## β-Mg3As2 (space group P-3m1)
r²SCAN, quasi-harmonic to first order, at constant pressure results
heat capacity at constant pressure at room temperature (r2SCAN): 119.0 J/(mol K)

## half-Heusler ZrIrSb
r²SCAN, quasi-harmonic to first order, at constant pressure results
heat capacity at constant pressure at room temperature (r2SCAN): 71.7 J/(mol K)

## BaCu2SeS (space group P4/nmm, tetragonal)
r²SCAN, quasi-harmonic to first order, at constant pressure, with the electrons' part, if any results
heat capacity at constant pressure at room temperature (r2SCAN): 127.0 J/(mol K)

## perovskite holmium manganite (HoMnO3)
r²SCAN, quasi-harmonic to first order, at constant pressure, with the electrons' part, if any results
heat capacity at constant pressure at room temperature (r2SCAN): 99.5 J/(mol K)
lab value: HoMnO3 (P63cm): heat capacity = 105.7 J/(mol K) (298 K, one fit to own DSC data)

## Tb3Te4Br (space group Pnma)
r²SCAN, quasi-harmonic to first order, at constant pressure, with the electrons' part, if any results
heat capacity at constant pressure at room temperature (r2SCAN): 198.4 J/(mol K)

## PrNi2Ge2 (space group I4/mmm, tetragonal)
r²SCAN, quasi-harmonic to first order, at constant pressure, with the electrons' part, if any results
heat capacity at constant pressure at room temperature (r2SCAN): 123.0 J/(mol K)

## NaLi4LuSi2O8 (space group Pbcm, orthorhombic)
r²SCAN, quasi-harmonic to first order, at constant pressure, with the electrons' part, if any results
heat capacity at constant pressure at room temperature (r2SCAN): 280 J/(mol K)

## antifluorite Na2S (space group Fm-3m)
r²SCAN, quasi-harmonic to first order, at constant pressure results
heat capacity at constant pressure at room temperature (r2SCAN): 72.6 J/(mol K)
lab value: heat capacity = 83 J/(mol K)

## Mg2Fe(CN)6 (space group P-31m)
r²SCAN, quasi-harmonic to first order, at constant pressure, with the electrons' part, if any results
heat capacity at constant pressure at room temperature (r2SCAN): 253 J/(mol K)

## Cu2Al2Si3P7 (space group C2, monoclinic)
r²SCAN, quasi-harmonic to first order, at constant pressure, with the electrons' part, if any results
heat capacity at constant pressure at room temperature (r2SCAN): 294 J/(mol K)

## ErCo3Si2 (space group Imma, orthorhombic)
r²SCAN, quasi-harmonic to first order, at constant pressure, with the electrons' part, if any results
heat capacity at constant pressure at room temperature (r2SCAN): 133.2 J/(mol K)

## AlB2-type MgB2 (space group P6/mmm)
r²SCAN, quasi-harmonic to first order, at constant pressure, with the electrons' part, if any results
heat capacity at constant pressure at room temperature (r2SCAN): 49.5 J/(mol K)
lab value: heat capacity = 47.8 J/(mol K) (298 K)

## Na2AuBi (space group Cmcm, orthorhombic)
r²SCAN, quasi-harmonic to first order, at constant pressure results
heat capacity at constant pressure at room temperature (r2SCAN): 102.4 J/(mol K)

## Hf2Zr3Ir3N (space group P63/mcm, hexagonal)
r²SCAN, quasi-harmonic to first order, at constant pressure, with the electrons' part, if any results
heat capacity at constant pressure at room temperature (r2SCAN): 218.7 J/(mol K)

## hafnium oxide (HfO2) (space group Pca21, orthorhombic)
r²SCAN, quasi-harmonic to first order, at constant pressure results
heat capacity at constant pressure at room temperature (r2SCAN): 57.6 J/(mol K)
lab value: HfO2 (P21/c): heat capacity = 60.3 J/(mol K) (298.15 K, evaluated compilation)

## yttrium fluoroselenide (YSeF) (space group P42/mmc, tetragonal)
r²SCAN, quasi-harmonic to first order, at constant pressure results
heat capacity at constant pressure at room temperature (r2SCAN): 69.6 J/(mol K)

## BaCuCrS3 (space group Cmcm, orthorhombic)
r²SCAN, quasi-harmonic to first order, at constant pressure, with the electrons' part, if any results
heat capacity at constant pressure at room temperature (r2SCAN): 141.6 J/(mol K)

## rocksalt strontium sulfide (SrS)
r²SCAN, quasi-harmonic to first order, at constant pressure results
heat capacity at constant pressure at room temperature (r2SCAN): 48.0 J/(mol K)
lab value: heat capacity = 11.64 cal/(mol K) (293 K)